At the HSE06 level, SiGe in No. 160 shows a volume of 21.3 Å³/atom.

According to r²SCAN, Sr3SiO5 in I4/mcm has a volume of 14.2 Å³/atom. As measured, Sr3SiO5 (P4/ncc) has a volume of 14.32 Å³/atom (diffraction).

At the r²SCAN level, CaSc2O3 in Immm shows a volume of 11.7 Å³/atom.

According to r²SCAN, silver(I) telluride (Ag₂Te) in No. 19 has a volume of 23.1 Å³/atom. Experiment gives Ag2Te (P21/c) a volume of 22.58 Å³/atom (295 K, diffraction).

At the r²SCAN level, germania (GeO₂) in No. 12 shows a volume of 21.5 Å³/atom. Experimentally, GeO2 (P42/mnm) has a volume of 9.22 Å³/atom (diffraction).

At the HSE06 level, MnKCsCl₄Br₂ in No. 119 shows a volume of 30.9 Å³/atom.

According to r²SCAN, Ga₅Mg in No. 189 has a volume of 18.2 Å³/atom.

At the r²SCAN level, Y2AuAl in P4/mmm shows a volume of 23.5 Å³/atom.

At the PBEsol level, BiIrTe in No. 198 shows a volume of 23.1 Å³/atom.

According to r²SCAN, Ti2S in P63/mmc has a volume of 16.1 Å³/atom. In the lab, Ti2S (Pnnm) shows a volume of 14.72 Å³/atom (diffraction).

According to TM, VZr₂B₄ in No. 71 (+2.4% biaxial strain in the (001) plane) has a volume of 11.2 Å³/atom.

According to HSE06, SnSO5 in C2/c has a volume of 13.3 Å³/atom.

At the r²SCAN+U level, NFO (NiFe₂O₄) in No. 28 shows a volume of 10.5 Å³/atom.

At the PBE level, sillenite-type TiBi₁₂O₂₀ shows a volume of 16.8 Å³/atom. When it is measured, the volume is 16.09 Å³/atom (293 K, diffraction).

According to r²SCAN, PbBa in No. 2 has a volume of 38.3 Å³/atom.

At the HSE06 level, HfTe in P-6m2 (at 4 GPa) shows a volume of 22.4 Å³/atom.